Simulation summary

1. Ra2H2S (P-3m1): r²SCAN+rVV10 mean atoms-in-molecules (AIM) charge on Ra 1.49 e, mean atoms-in-molecules (AIM) charge on H -0.75 e, mean atoms-in-molecules (AIM) charge on S -1.48 e
2. Cu2CdSnTe3Se (Cm): r²SCAN+rVV10 cell volume per atom 28.3 A^3/atom
3. Sc6Si (C2/m): DFT-r2SCAN density 3.04 g/cc, ΔE vs. competing phases 62 meV atom⁻¹, cohesive energy 4.37 eV per atom, density of states at the Fermi level 0.79 per eV per atom
4. K2Nd3Te2Se2S (R3m): r²SCAN+rVV10 minimum plasma frequency over polarization directions 0.06 eV, principal plasma energy ratio ħω_p,mid/ħω_p,max 1, solar absorption efficiency of a flat surface 74 %, luminous transmittance in daylight (10 nm film) 81 %, negative of the ratio of the real to the imaginary part of the permittivity at 633 nm 0.00, reflectivity at 633 nm 34 %
5. FeNiIrGa (F-43m): DFT-r2SCAN (remark: elastically unstable) density 12.2 g/cc
6. GeSbAsSe5 (C2/m): r²SCAN+rVV10 magnetic moment 0.00 μB per atom
7. Ba2PtZn6Al (R-3m): DFT-r2SCAN cell volume per atom 22.5 A^3/atom
8. SrAu5In (I-4m2): DFT-r2SCAN DOS at E_F with SOC 0.25 per eV per atom
9. TaNi3 (Fmmm): DFT-r2SCAN cell volume per atom 12.0 A^3/atom [experiment: TaNi3 (Pmmn): volume 12.34 Å³/atom (diffraction)]
10. RbCeCuCl6 (P-1): r²SCAN+rVV10 formation energy from the elements -1.95 eV per atom
11. amorphous-SiO2/mostly crystalline HfO2 interface with an oxide layer of Ba and Dy in a 50:50 ratio: DFT-r2SCAN (remark: a learned potential made the glass) Vth change -0.980 V, additional thickness 2.804 Å, formation energy per cation from the crystalline oxide -0.882 eV
12. ordered In0.5Ga1.5O3 (Cm): DFT-r2SCAN mean Bader atomic volume of indium 11.5 Å3, mean Bader atomic volume of gallium 8.3 Å3, mean Bader atomic volume of oxygen 13.4 Å3
13. amorphous Te0.56Sb0.27S0.12Ge0.05: r²SCAN+rVV10 (remark: a learned potential made the glass) harmonic vibrational heat capacity per unit mass at 500 K 0.220 J g⁻¹ K⁻¹, harmonic vibrational heat capacity per unit mass at 600 K 0.221 J g⁻¹ K⁻¹
14. Cs2PdBr2F4 (I4/mmm): r²SCAN+rVV10 cell volume per atom 22.7 A^3/atom
15. HoTiSi (P4/nmm): DFT-r2SCAN plasma energy 2.87 eV, v_F,rms 4.02 ×10⁵ m/s, bulk resistivity × electron mean free path 24.8 ×10⁻¹⁶ Ω m², lowest Drude plasma frequency 1.78 eV, maximum plasma frequency 3.29 eV, ρ_0λ along the best axis 19.2 ×10⁻¹⁶ Ω m²
16. TlCd3O4 (Pmn21): DFT-r2SCAN shortest Cd–O distance 2.21 Å, shortest Tl–O distance 2.25 Å